DFT results

tetragonal NaHoF₄ in No. 88 by r2SCAN0, of the electrons alone, at long wavelengths -> birefringence Δn 0.019, optical index n 1.440 [measured: NaHoF4 (hexagonal, P-6): refractive index 1.51 (along c)]
trigonal La₁₄Ti₁₂O₄₅ in No. 147 by r2SCANh, of the electrons alone, at long wavelengths -> birefringence Δn 0.090, optical index n 2.287
rhombohedral BiFeO₃ by PBEsol+U, of the electrons alone, at long wavelengths -> birefringence Δn 0.187, optical index n 2.893 [measured: size of the birefringence 0.34 (at 550 nm, optically negative, 297 K, retardation measured on an oblique cut); BiFeO3 (R3c): refractive index 2.91 (at 1550 nm, 298 K, polycrystalline film, spectroscopic ellipsometry)]
Bi2ZnO4 in P4/ncc by r2SCANh, of the electrons alone, at long wavelengths -> birefringence Δn 0.066, optical index n 2.227
cubic Gd₂Ge₂O₇ in No. 227 by HSE06, on the structure from r2SCAN, of the electrons alone, at long wavelengths -> birefringence Δn 0.000, optical index n 2.014 [measured: Gd2Ge2O7 (phase not stated): refractive index 1.922]
rhombohedral Li₂Sc₂CO₂ in No. 166 by r2SCAN, of the electrons alone, at long wavelengths -> birefringence Δn 0.951, optical index n 2.802
ScAl7N8 in P3m1 by r2SCAN, of the electrons alone, at long wavelengths -> birefringence Δn 0.029, optical index n 2.127
La4Sb2O9 in P1 by r2SCANh, of the electrons alone, at long wavelengths -> birefringence Δn 0.068, optical index n 1.904
orthorhombic LaBiAl₂O₆ in No. 44 by r2SCAN, of the electrons alone, at long wavelengths -> birefringence Δn 0.039, optical index n 2.227
gamma-Ca2SiO4 in Pnma by r2SCAN, of the electrons alone, at long wavelengths -> birefringence Δn 0.018, optical index n 1.680 [measured: size of the birefringence 0.012 (γ), refractive index 1.64 (γ, at 589 nm, least principal value)]